Within r²SCAN, InGa8 [I4/mmm] is found to have an occupation n_4p per Ga atom of 1.8 and an occupied Ga 4p band center relative to the Fermi level of -4.30 eV.

Within r2SCAN+rVV10, monoclinic C₁₀H₁₆N₆O₆ [P2₁/c] is found to have an occupation n_2p per N atom of 2.8 and an occupied N 2p band center relative to the valence band maximum of -6.33 eV.

Within r²SCAN, vaterite CaCO3 [C2/c] is found to have a formation energy relative to the convex hull of 7 meV per atom, a cohesive energy per atom of 6.07 eV/atom and a ρ_calc of 2.66 g/cm³. Measurements on CaCO3 (R-3c) find a cohesive energy of 2849.3 kJ/mol (298 K, standard enthalpy of atomisation). Measurements on CaCO3 (calcite, R-3c) find a density of 2.7 g/cm³.

monoclinic Cr₃CoP₄ [Pm] was studied in r²SCAN, where its magnetization M equals 0.39 μ_B/atom.

Within r²SCAN, monoclinic TlGeSe₃ [Cc] is found to have a volume of 31.7 Å³/atom.

Within r²SCAN, BaSrTi2O6 [I4mm] is found to have a percentage change in lattice constant a for a volume change of 1% of 0.17 and an axial strain εc (%) at a volume strain of 1% of 0.66.

Ir on Ge's site in amorphous GeO2 (mean over sites, Fermi level at the valence band's top, against fcc Ir and Ge) was studied in r²SCAN (remark: the same calculation in HSE06 failed its lab check; a learned potential made the glass), where its defect formation energy E_f in the +1 charge state equals 3.71 eV, its defect formation energy E_f in the 0 charge state equals 5.20 eV, its defect formation energy E_f in the -1 charge state equals 8.20 eV and its defect formation energy E_f in the -2 charge state equals 11.89 eV.

rhombohedral Ti₂NbW₃N₆ [R3] was studied in r²SCAN, where its enthalpy of formation equals -0.93 eV/atom.

Within r2SCAN+U, trigonal CsFeIrO₆ [P312] is found to have an average Bader charge of Cs of 0.94 e, an average Bader charge of Fe of 1.93 e, an average Bader charge of Ir of 2.50 e and an average Bader charge of O of -0.90 e.

Within r2SCAN shifted to the HSE06 gap, orthorhombic LiBaMoN₃ [Cmcm] is found to have a n∞ of 2.82, a high-frequency dielectric constant ε∞ of 7.98, a real part of the complex refractive index at 589 nm of 3.21, a birefringence in the long-wavelength limit of 0.391, a birefringence at 589 nm of 0.520 and a threshold energy for direct absorption of 1 per micrometer of 1.69 eV.

Within r²SCAN, orthorhombic PbCuScSeS₂ [Cmcm] is found to have a closest Cu–S contact distance of 2.28 Å, a closest Cu–Se contact distance of 2.46 Å, a closest Sc–S contact distance of 2.62 Å and a closest Pb–S contact distance of 3.05 Å.

Within HSE06+D3, ScSbTe3 [P3m1] is found to have a volume of 29.4 Å³/atom.

Within r2SCAN shifted to the HSE06 gap, RbNaMgP2O7 [Pna21] is found to have a threshold energy for direct absorption of 1 per micrometer of 7.67 eV, a theoretical E_onset − Eg of 1.49 eV, a threshold energy for direct absorption of 10 per micrometer of 8.49 eV, an α_dir(589 nm) of 0.00 per μm and an ideal solar conversion efficiency of a 0.5 micron thick PV cell without phonon-assisted absorption of 0.0 %.

Within GGA-PBEsol, orthorhombic HfTiC₂ [Pmmn] is found to have a DOS within ~0.2 eV of EF of 0.149 states/eV per atom, a G_VRH of 181.6 GPa, a Hill Young's modulus EH of 439.8 GPa, a Voigt-Reuss-Hill Poisson ratio ν_VRH of 0.211, a vL (polycrystal) of 7.278 km/s and a transverse sound velocity vt of the polycrystalline aggregate of 4.404 km/s.

Within HSE06+SOC, monoclinic Ag₂GeTe₃ [Cc] is found to have a zero-doping Seebeck coefficient at 300 K in the third most conductive principal direction of -364 μV K⁻¹, a zero-doping Seebeck coefficient at 600 K in the third most conductive principal direction of -211 μV K⁻¹ and a zero-doping Seebeck coefficient at 900 K in the third most conductive principal direction of -74 μV K⁻¹.

Within r²SCAN, Sn substituting for Ti in geikielite (MgTiO3) [R-3] (1 in 8) is found to have a ΔE_sub of 4.98 eV.

Sr₂MnGe₂O₇ melilite was studied in HSE, where its theoretical Eg (direct) equals 3.47 eV. In experiments on Sr2MnGe2O7 (P-421m), the band gap is 3.5 eV (powder, diffuse reflectance).

tetragonal Sc₅Pt₄Cu [P4/mmm] was studied in r²SCAN, where its EFG Vzz (Cu) equals 1.40 ×10²¹ V/m², its EFG asymmetry (Cu) equals 0.00, its magnitude of the Cu quadrupole coupling constant equals 7.47 MHz and its Cu NQR frequency ν_NQR (highest line) equals 3.74 MHz.

Within r2SCAN+SOC, hole-type charge carriers in trigonal GeAsTe₃ [P-31m] (remark: The undoped crystal's own electrons and holes change the coefficient by 10 μV/K or more up to 10¹⁹ per cm³ at 600 K and up to 10²⁰ at 900 K, and the second set's often at heavier doping and lower temperature too. Those values, of which some even have their sign reversed, hang on the gap, and on giving electrons and holes the same relaxation time. r2SCAN usually makes a gap too narrow. HSE06 gives these bands a gap of 0.53 eV) is found to have a Seebeck coefficient α for a doping density of 1e+18/cm³ at 600 K of 9 μV K⁻¹, a Seebeck coefficient α for a doping density of 1e+19/cm³ at 600 K of 382 μV K⁻¹, a Seebeck coefficient α for a doping density of 1e+20/cm³ at 600 K of 222 μV K⁻¹ and a Seebeck coefficient α for a doping density of 1e+21/cm³ at 600 K of 66 μV K⁻¹.

Within r2SCAN+U, monoclinic Ba₃Fe₂Ge₄O₁₄ [C2] is found to have a single-crystal elastic constant C11 of 145 GPa, a single-crystal elastic constant C12 of 66.5 GPa, a single-crystal elastic constant C13 of 67.8 GPa, a single-crystal elastic constant C22 of 109 GPa, a single-crystal elastic constant C23 of 77.0 GPa and a single-crystal elastic constant C33 of 160 GPa.

Within r²SCAN, tetragonal BaAg₂BS₄ [I-42m] is found to have an interband imaginary permittivity ε″ at 3 eV of 0.61 and an interband imaginary permittivity ε″ at 5 eV of 6.8.

TiWNi2Zn2 [P-3m1] was studied in HSEsol+SOC, where its volume equals 12.7 Å³/atom.

TaVCu [Cmmm] was studied in DFT-LDA (remark: doubtful: it includes the strain energy of another functional's geometry), where its enthalpy of formation equals 0.08 eV/atom.

monoclinic CaIn(PO₄)₂ [C2/m] was studied in r²SCAN, where its elastic shear modulus equals 32.7 GPa, its elastic modulus equals 85.1 GPa, its Poisson ratio equals 0.30, its ρ_calc equals 3.66 g/cm³ and its B equals 65.2 GPa.

Within DD-RSH-CAM, a vacant oxygen site in tetragonal lead(II) titanate (Wyckoff site 1b, x = 0.5, y = 0.5, z = 0.84) (remark: further charges may be stable) is found to have an E_ZPL (hole capture, initial charge +1) of 2.20 eV, a structural relaxation energy after a defect of charge +1 captures a hole of 1.22 eV, a ⟨ħω⟩ (h⁺ capture, initial q = +1) of 86 meV and a lower bound on the HR factor for hole capture at charge +1 of 14.1.

Within HSE06+SOC, tetragonal Hg₂SnSe₄ [I-4] is found to have an undoped electrical conductivity over relaxation time at 600 K of 0.00041 ×10¹⁸ per Ω m s and an undoped electrical conductivity over relaxation time at 900 K of 0.016 ×10¹⁸ per Ω m s.

Within r²SCAN, trigonal CaCd₂F₆ [P-3m1] is found to have a ρ_calc of 5.31 g/cm³, a decomposition energy ΔEd (compound minus competing phases) of 1 meV per atom and a cohesive energy per atom of 4.11 eV/atom.

Within r²SCAN, trigonal Ga₇Pb₂ [P-31m] is found to have a ρ_calc of 7.69 g/cm³, a decomposition energy ΔEd (compound minus competing phases) of 212 meV per atom, a cohesive energy per atom of 2.62 eV/atom and a D(EF) of 0.43 per eV per atom.

trigonal Pt₂ZrO₆ [P-31m] was studied in r2SCAN+SOC, where its VB spin splitting equals 0.00 meV, its VB spin-splitting coefficient α equals 0.00 eV Å, its SOC-induced conduction-band spin splitting equals 0.00 meV and its linear spin-splitting coefficient of the conduction band equals 0.00 eV Å.

orthorhombic RbSn₃Sb₃ [Cmc2₁] was studied in r²SCAN, where its lattice thermal conductivity along the a axis at 300 K from the Boltzmann transport equation with r2SCAN equals 1.25 W/mK, its component of the lattice thermal conductivity tensor along b at 300 K (DFT-r2SCAN, BTE) equals 0.19 W/mK, its lattice thermal conductivity along [001] at 300 K obtained by solving the BTE with r2SCAN force constants equals 0.32 W/mK, its r2SCAN BTE mean free path Λ50 at 50% thermal conductivity accumulation at 300 K equals 9.9 nm, its r2SCAN-BTE orientationally averaged lattice thermal conductivity at 300 K in the isotopically pure limit equals 0.59 W/mK and its τ_4ph⁻¹/τ_tot⁻¹ for heat-carrying modes (r2SCAN-BTE, T = 300 K) equals 17.9 %.

Within r²SCAN, cubic Na₄Al₃Si₃O₁₂Br [P-43n] is found to have a Bader volume averaged over Na sites of 9.5 Å3, a Bader volume averaged over Al sites of 3.5 Å3, a Bader volume averaged over Si sites of 2.8 Å3, a Bader volume averaged over O sites of 19.8 Å3 and a Bader volume averaged over Br sites of 55.3 Å3.

Within r2SCAN with hybrid band edges, amorphous Ca2Sc2O5 on GaN (remark: a learned potential made the glass) is found to have a VBO (barrier for holes) of 1.00 eV.